Simulation summary

compound  symmetry  system  method  cell volume per atom [Å³ per atom]  experimental value
monoclinic TiO  -  no spin  r2SCAN+U  10.8  TiO (C2/m): volume 10.80 Å³/atom (diffraction)
triclinic BaFeTe₃  P1̄  -  r2SCAN meta-GGA  34.7  -